Formula  Symmetry  Case  Theory  Remark  Result  experimental value
Na4HfO4  No. 2  -  r2SCAN shifted to the HSE06 gap  -  energy at which direct absorption first reaches 1 per micrometre 4.91 eV; computed absorption onset energy minus bandgap 0.49 eV; energy at which direct absorption first reaches 10 per micrometre 5.87 eV; 589 nm absorption coefficient due to k-conserving transitions 0.00 per μm; theoretical maximum power conversion efficiency of a 0.5 μm thick solar cell from direct absorption 0.0 %  -
high tridymite (SiO2)  -  +1.2% shear strain between [1-100] and [0001]  DFT (r2SCAN)  -  ΔE vs. the undeformed cell 0.368 meV atom⁻¹; shear stress component 0.591 GPa  -
Y4PtAsTe2  No. 10  -  r2SCAN+rVV10  -  elastic stiffness constant C44 50.2 GPa; elastic stiffness constant C55 44.1 GPa; elastic stiffness constant C66 36.6 GPa; elastic stiffness constant C15 -14.0 GPa; elastic stiffness constant C25 16.8 GPa; elastic stiffness constant C35 2.2 GPa  -
CaFe4Al8  No. 139  -  DFT (r2SCAN)  -  net spin moment 0.61 μB per atom  -
Y2BiSbO8  No. 65  -  DFT (r2SCAN)  -  incompressibility 161 GPa  -
EuF2  No. 225  -  r2SCAN+rVV10  without LO-TO splitting  top zone-centre optical mode 295 cm^-1  -
Hf3Fe4Al  No. 123  -  DFT (r2SCAN)  -  net spin moment 0.00 μB per atom  -
Zr2Fe2Al  Cmmm  -  r2SCAN + spin-orbit coupling  -  MAE density 1.26 MJ/m³; magnetocrystalline anisotropy energy 0.34 meV per magnetic atom; μ₀H_K 7.3 T; dimensionless magnetic hardness (κ) 2.89; theoretical maximum energy product 38 kJ/m³; μ₀M_spin 0.44 T  -
Zr2CdN  Cmcm  -  N12  -  near-Fermi-level density of states (DOS, window half-width ≈ 0.2 eV) 0.538 states/eV per atom  -
CaMgSi  No. 11  -  DFT (r2SCAN)  -  elastic stiffness constant C46 0.7 GPa  -
ordered ferroelectric Hf0.5Zr0.5O2  -  neutral point defect V_O (on the site with bonds of Hf 2.04, Hf 2.14, Zr 2.17 Å), q = 0  DFT (r2SCAN)  this method missed its lab check  formation energy E_f for μ = ½E(isolated O2) 6.71 eV  -
K2Mg2TeO6  No. 12  -  DFT (r2SCAN)  -  net spin moment 0.00 μB per atom  -
Ca3BiN  P63/mmc  at 300 K  r2SCAN+rVV10  -  frequency below which phonons contribute 50% of κL in 100 nm grains 101 cm^-1; frequency below which phonons contribute 90% of κL in 100 nm grains 248 cm^-1  -
Sc12Ni6Ga  No. 204  -  DFT (r2SCAN)  -  absolute value of eQV_zz/h at the nickel nucleus 28.1 MHz; highest NQR transition frequency for Ni 15.4 MHz; main component Vzz of the EFG tensor at Ga 0.00 ×10²¹ V/m²  -
cubic ReO3  No. 221  -  DFT (r2SCAN)  -  main component Vzz of the EFG tensor at Re 0.00 ×10²¹ V/m²; main component Vzz of the EFG tensor at O 4.80 ×10²¹ V/m²; (Vxx − Vyy)/Vzz at the O site 0.00; absolute value of eQV_zz/h at the oxygen nucleus 2.97 MHz; highest NQR transition frequency for O 0.892 MHz  -
MgCuAs  No. 186  -  DFT (r2SCAN)  -  absolute value of eQV_zz/h at the copper nucleus 0.282 MHz; highest NQR transition frequency for Cu 0.141 MHz; main component Vzz of the EFG tensor at As 3.28 ×10²¹ V/m²; (Vxx − Vyy)/Vzz at the As site 0.00; absolute value of eQV_zz/h at the arsenic nucleus 24.7 MHz; highest NQR transition frequency for As 12.3 MHz  -
Sr2CdRhO6  P21/c  -  hybrid DFT (HSE06)  -  computed energy gap 1.56 eV  -
NaAg2BiCl6  No. 146  -  PET-OMat-S (machine-learned potential)  -  elastic tensor component C44 4.88 GPa; max. Γ phonon freq. (computed cell) 240.9 cm^-1; VRH Poisson's ratio 0.400; longitudinal sound velocity vl (polycrystalline) 2.827 km s⁻¹; transverse wave speed cT in a polycrystalline solid 1.156 km s⁻¹; θD^el 129.7 K  -
ordered GaP0.6As0.4  No. 5  +2.25% shear strain between [010] and [001]  M05-2X  doubtful: the k-points may have missed a band edge, or a crossing of bands  computed energy gap 3.91 eV  unstrained GaP0.6As0.4 (alloy, F-43m): band gap = 2.1 eV (300 K)
CsHgAsCl6  No. 149  -  hybrid DFT (HSE06)  -  computed energy gap 3.81 eV  -
InGaSeS  No. 164  -  r2SCAN+rVV10  -  DOS effective mass md* of the conduction band 0.16 m0; effective density of states in the conduction band at 300 K 1.6e+18 per cm³; energy offset of the second conduction band from the first 0.68 eV; hole mass 0.41 m0; density of states effective mass of holes 0.84 m0; effective density of states for holes at T = 300 K 1.9e+19 per cm³  -
Al4GaN5  Immm  -  DFT-PBEsol  -  minimum optical phonon frequency ω_min at the Γ point (imaginary modes negative) 168.5 cm^-1; ε∞ (isotropic average) 5.647; orientationally averaged refractive index in the long-wavelength limit 2.376  -
Ti2WO6  No. 12  -  hybrid DFT (HSE06)  -  computed energy gap 0.21 eV  -
La3Zn2In2  No. 12  -  DFT (r2SCAN)  -  electronic density of states at the Fermi level N(EF) 0.87 per eV per atom  -
Y2SiO5(10-1)/TaON(11-1)  -  -  r2SCAN+rVV10  -  W_sep 1.76 J m⁻²; minimum atom–atom distance between film and substrate 2.07 Å; interfacial dipole -2.07 eV  -
Si2GeSn  P3m1  at 1.5 GPa  DFT (r2SCAN)  -  lattice parameter a 4.027 Å; c-axis length 6.719 Å; theoretical density 4.356 g/cm³; nearest-neighbor distance averaged over all atoms 2.438 Å; distance from germanium to the closest atom in its first coordination shell 2.389 Å; first-shell Ge bond distance (max.) 2.547 Å  -
BaZr5N7  Cmcm  -  DFT (r2SCAN)  -  bare conduction-electron plasma energy Ep 2.30 eV; lowest bare plasma energy over all polarisations 0.66 eV; energy of the lowest-lying plasmon 1.20 eV; spectral width of the transmission window above the plasmon 0.11 eV; solar-weighted absorptance of an optically thick sample 69 %; visible transmittance T_vis at a film thickness of 10 nm 78 %  -
Fr3EuF6  No. 166  -  DFT (r2SCAN)  -  Eu 5d electron count per atom (filled states) 1.0; band center ε_5d − E_VBM of occupied Eu states -3.21 eV; Eu 4f electron count per atom (filled states) 6.1; band center ε_4f − E_VBM of occupied Eu states -0.61 eV; F 2p electron count per atom (filled states) 5.7; band center ε_2p − E_VBM of occupied F states -2.51 eV  -
La2Mo3O12  P-421m  -  DFT (r2SCAN)  -  incompressibility 52 GPa  -
Na2SO3  P-3  at 300 K  DFT (r2SCAN)  -  upper cut-off frequency enclosing 50% of the integrated spectral thermal conductivity κ(ω) 58 cm^-1; upper cut-off frequency enclosing 90% of the integrated spectral thermal conductivity κ(ω) 177 cm^-1  -
BaGe2O4  Pna21  -  DFT (r2SCAN)  -  formation energy from the elements -2.11 eV/atom  -
MnMoO4  No. 63  -  r2SCAN+U  -  maximum spin moment within an atomic sphere 4.18 μB; energy by which the best altermagnetic configuration is favored over the best non-altermagnetic one -2.8 meV per magnetic atom  -